Computed values

According to DFT (r2SCAN), the titanium indium hydride Ti₃InH [Pm3̄m] has a colour CIELAB (L*) of 79, a colour CIELAB (a*) of -1, a colour CIELAB (b*) of 8 and a colour CIELAB (C*) of 8.

At the hybrid DFT (HSE06) level, In₂SbAs [P6̄m2] (under 2 GPa) shows a calculated band gap of 0.0 eV. In the lab, InAs0.50Sb0.50 (alloy, zinc blende, F-43m) shows a band gap of 0.11 eV (film, 5 K, magneto-infrared transmission).

At the PBE0 level, the (Be(Ga) + N(O)) complex in monoclinic Ga₂O₃ (remark: the host may rearrange around Be_Ga–N_O(+3)) shows a binding energy (positive if they attract) (Be_Ga(0) + N_O(+3) → Be_Ga–N_O(+3)) of 2.16 eV.

At the DFT (r2SCAN) level, BaVS3 [Pm-3m] shows a density of 4.411 g/cm³, a mean distance to the nearest neighbour of 2.571 Å, a lattice constant a of 4.749 Å and a mean distance from the S site to its 2 nearest neighbours of 2.374 Å. As measured, BaVS3 (hexagonal, P63/mmc) has a density of 4.28 g/cm³ (X-ray diffraction).

At the r2SCAN+rVV10 level, Fr5HF4 [I4/m] shows a calculated least direct gap of 3.69 eV, a calculated band gap with spin-orbit coupling of 3.18 eV and a calculated least direct gap with spin-orbit coupling of 3.66 eV.

At the r2SCAN with HSE06 band edges level, V(N) in wurtzite GaN [P6₃mc] (remark: further charges may be stable) shows a zero phonon line (electron capture at charge +3) of 2.80 eV and a mean phonon energy (electron capture at charge +3) of 38 meV.

According to vdW-DF-cx, the zirconium sulfide ZrS₂ [R3̄m] has a lowest optical phonon at the zone centre (negative if imaginary) of 154.0 cm⁻¹.

According to DFT (r2SCAN), Sr2Pt4CuSb3 [P-4m2] has a states at the Fermi level of 0.38 per eV per atom.

At the r2SCAN with HSE06's shift level, amorphous In54Ga36W10 oxide (remark: a learned potential made the glass) shows a calculated Tauc gap of 3.208 eV and a refractive index at 633 nm of 2.042.

At the r2SCAN shifted to the HSE06 gap level, EuBeH4 [Pnma] shows a refractive index at 589 nm (along a) of 3.31, a refractive index at 589 nm (along b) of 3.15 and a refractive index at 589 nm (along c) of 3.09.

According to DFT (r2SCAN), CsMoO3(IO3) [Pna21] has a largest shear thickness coupling k2 of 19.8 %, a largest clamped film e31f of 0.52 C/m² and a largest harvesting figure of 1.1 GPa.

At the DFT (r2SCAN) level, the La-Cu-Pb compound La₅CuPb₃ [P6₃/mcm] shows a mean Bader basin volume (La) of 26.6 Å³, a mean Bader basin volume (Cu) of 25.4 Å³ and a mean Bader basin volume (Pb) of 44.0 Å³.

At the DFT (r2SCAN) level, the indium aluminum antimonide InAl₂Sb₃ [Imm2] (sheared by +2.25% between the [010] and [100] axes) (remark: doubtful) shows an electron effective mass of 0.17 electron masses.

According to r2SCAN+rVV10, C₁₆H₁₂MnN₈ [C2/c] has a shear modulus of 3.9 GPa, a Young's modulus of 10.6 GPa, a Poisson ratio of 0.37, a density of 1.50 g/cm³, a hydrostatic bulk modulus of 8.9 GPa and a universal anisotropy index of 5.7.

At the PET-MAD-S 1.6 (machine-learned potential) level, the gold lead antimonide Au₈Pb₂Sb [C2/m] shows a lowest optical phonon at the zone centre (negative if imaginary) of 17.69 cm⁻¹.

At the DD-RSH-CAM level, Hᵢ in Sn₂TeS₃ [C2/m] shows a transition level above valence band (+1/0) of 1.20 eV and a transition level below conduction band (+1/0) of 0.03 eV.

At the vdW-DF-cx level, Cu₂VTeS₃ [Cm] (+0.75% (001) biaxial strain) shows a density of states within about 0.2 eV of the Fermi level of 0.550 states/eV per atom, an energy relative to the unstrained cell of 0.497 meV/atom and a mean in-plane stress, positive in tension of 0.545 GPa.

At the r2SCAN+rVV10 with HSE06 band edges level, Siᵢ in CdSiSb₂ [I4̄2d] shows an emission width at 300 K (electron capture at charge +2) of 0.18 eV.

At the r2SCAN+D3(BJ) level, Mg₂Zn₄S₅N [Cm] (close dopant pair) shows an interaction energy of the pair (negative for attraction) of -0.003 eV.

At the hybrid DFT (HSE06) level, CaSn₂O₂(PO₄)₂ [Fddd] shows a calculated least direct gap of 4.47 eV, a calculated band gap with spin-orbit coupling of 4.44 eV and a calculated least direct gap with spin-orbit coupling of 4.48 eV.

At the DFT (r2SCAN) level, PdRuTe4 [P21/c] shows an interband ε2 (0.5 eV) of 36, an interband ε2 (0.75 eV) of 16, an interband ε2 (1 eV) of 11, an interband ε2 (1.25 eV) of 20, an interband ε2 (1.5 eV) of 26 and an interband ε2 (2 eV) of 18.

At the DFT-PBEsol level, keatite (SiO₂) [P4₃2₁2] (sheared by +3.6% between the [001] and [110] axes) (remark: doubtful) shows a hole mass (harmonic mean over directions) of 3.335 m_e.

According to r2SCAN+U, the manganese scandium tin oxide MnSc₂SnO₆ [R3] has a volume of 12 Å³ per atom.

At the DFT (r2SCAN) level, the Rh-Cu-Al compound Rh₃CuAl₂ [P4/mmm] shows an elastic constant (C11) of 323 GPa, an elastic constant (C12) of 157 GPa, an elastic constant (C13) of 161 GPa, an elastic constant (C33) of 305 GPa, an elastic constant (C44) of 125 GPa and an elastic constant (C66) of 124 GPa.

At the PBEsol+DMFT level, a (110)-oriented surface of Ti-Ta-Zn compound Ti₂TaZn [P4/mmm] (6.8 Å thick) shows a largest lasting moment of a d shell in the paramagnet of 0.311 μB, a largest instantaneous moment of a d shell of 1.718 μB and a mass enhancement of the quasiparticles of 1.177.

According to TM, neutral V(Ti) (14-fold site) in titanium nitride Ti₄N [Cmmm] (calculated in a cell of 30 atoms) has a density of states within about 0.4 eV of the Fermi level of 0.925 states/eV per atom.

At the DFT (r2SCAN) level, Sc2WN4 [Fddd] shows a calculated least direct gap of 1.05 eV.

At the r2SCAN+rVV10 level, amorphous Ba–O–Bi–Si (11.2 at.% Ba, 61.4 at.% O, 9.1 at.% Bi and 18.3 at.% Si) (remark: a learned potential made the glass) shows a harmonic heat capacity (100 K) of 0.181 J/(g K), a harmonic heat capacity (150 K) of 0.244 J/(g K), a harmonic heat capacity (200 K) of 0.292 J/(g K), a harmonic heat capacity (250 K) of 0.331 J/(g K), a harmonic heat capacity (300 K) of 0.361 J/(g K) and a harmonic heat capacity (400 K) of 0.405 J/(g K).

At the hybrid DFT (HSE06) level, a disordered solid solution of ScₓIn₁₋ₓNbO₄ (x = 0.65) [P2/c] shows a calculated band gap of 5.0 eV.

At the DFT (r2SCAN) level, the La-Ni-Zn-Al compound La₂Ni₂Zn₃Al [Cm] shows a nearest neighbours (Ni–Al) of 2.49 Å, a nearest neighbours (Ni–Zn) of 2.52 Å and a nearest neighbours (La–Ni) of 2.58 Å.

At the DFT (r2SCAN) level, the zirconium titanium germanide ZrTi₃Ge₂ [I4mm] shows a shear modulus of 71.0 GPa, a Young's modulus of 180 GPa, a Poisson ratio of 0.27, a density of 6.06 g/cm³, a hydrostatic bulk modulus of 129 GPa and a universal anisotropy index of 1.5.

At the TPSS level, Mg2ZnSSe2 [Cmc21] shows a calculated smallest direct gap of 2.727 eV.